DFT results

CaMg2F6 (P-31m, No. 162) by a hybrid's calculation of manganese's light (HSE06 ΔSCF on r2SCAN+U's structure, scaled to measurement) => energy of Mn²⁺'s emission 2.46 eV